DFT (PBEsol) run on SbAlPAs (space group I41md) finished: cell volume per atom = 20 A^3/atom
PET-OMat-S (machine-learned potential) run on SrAuZn2Si (space group Fmm2) finished: cell volume per atom = 20 A^3/atom
DFT (PBEsol) run on ordered RhAl0.625Ga0.375 (space group R3) finished: cell volume per atom = 14 A^3/atom
HSE06 hybrid DFT run on BaPtTe6 (space group P-1) finished: cell volume per atom = 43 A^3/atom
r2SCAN+U run on MgNiMnO4 (space group Cmmm) finished: cell volume per atom = 10 A^3/atom
r2SCAN-L run on MnP-type PtGe (space group Pnma) finished: cell volume per atom = 17 A^3/atom; vs measured: volume = 16.14 Å³/atom (diffraction)
PBEsol+D3 run on SnSTe (space group I212121) (remark: doubtful: it relaxed to a cell whose proportions differ from the given one's by over 8%) finished: cell volume per atom = 31 A^3/atom
DFT-LDA run on KCd2AlSe4 (space group I-4), under an applied pressure of 2 GPa finished: cell volume per atom = 27 A^3/atom